crystal; space group; case; method; remark; result; measured
monoclinic InNaO7P2; P21/c, monoclinic; -; DFT (r2SCAN); -; mean atomic volume 12.7 Å^3/atom; volume 12.70 Å³/atom (293 K, diffraction)
4H-SiC; P63mc; Al on Si's site next to a vacancy of Si; DFT (r2SCAN); "Al_Si–v_Si(-4) may not be converged; Al_Si–v_Si can rearrange into a lower defect"; E(-4/-3) - E_VBM 2.69 eV; -
hexagonal ZnO (zinc oxide); P63mc, hexagonal; point defect C_{O}, site 2b at 1/3 2/3 0.96; r2SCAN with HSE06 band edges; -; "number of singly occupied orbitals in the +4 charge state 0.00; number of singly occupied orbitals in the +3 charge state 1; number of singly occupied orbitals in the +2 charge state 0.00; number of singly occupied orbitals in the +1 charge state 3; number of singly occupied orbitals in the 0 charge state 2; number of singly occupied orbitals in the -1 charge state 1"; -
orthorhombic AlS4W; Cmmm, orthorhombic; -; DFT-PBEsol; -; mean atomic volume 18.6 Å^3/atom; -
tetragonal As3CsZn4; P4/mmm, tetragonal; -; hybrid DFT (HSE06); -; calculated E_g 0.59 eV; -
trigonal Al2C2MoW3; P3m1, trigonal; -; r2SCAN+SOC; -; mean atomic volume 13.2 Å^3/atom; -
monoclinic Cr2O11P3; C2/c, monoclinic; -; r2SCAN+U; -; local magnetic moment on Cr 2.12 μ_B; -
tetragonal Ga3Nb; I4/mmm, tetragonal; -0.8% uniaxial strain along [001]; DFT (r2SCAN); -; "density of states N(E) averaged over approximately E_F ± 0.2 eV 0.135 states/eV per atom; bare in-plane plasma frequency ω_p,ab 2.099 eV; ρ × λ (directional average) 52.68 10⁻¹⁶ Ω m²; basal-plane resistivity scaling figure of merit (ρ_0λ) 59.10 10⁻¹⁶ Ω m²; ρ_0 × λ (∥ c) 43.27 10⁻¹⁶ Ω m²; strain energy per atom 0.808 meV/atom"; -
orthorhombic F5HHg2; Cmcm, orthorhombic; -; DFT (r2SCAN); -; "average Bader charge of Hg 1.37 e; average Bader charge of H 0.74 e; average Bader charge of F -0.70 e"; -
Mn3As2; C2/m; (010) surface, ending in Mn3As2 over Mn3As2; DFT (r2SCAN); -; surface energy σ 1.01 J/m2; -
Sc2IrGa3; P63/mmc; -; DFT (r2SCAN); -; DOS at E_F 0.16 per eV per atom; -
usovite-type Ba2CaCoF14V2; -; -; r2SCAN+U; -; "energy above the hull (EAH) 0.0 meV/atom; crystal density 4.51 g cm⁻³"; -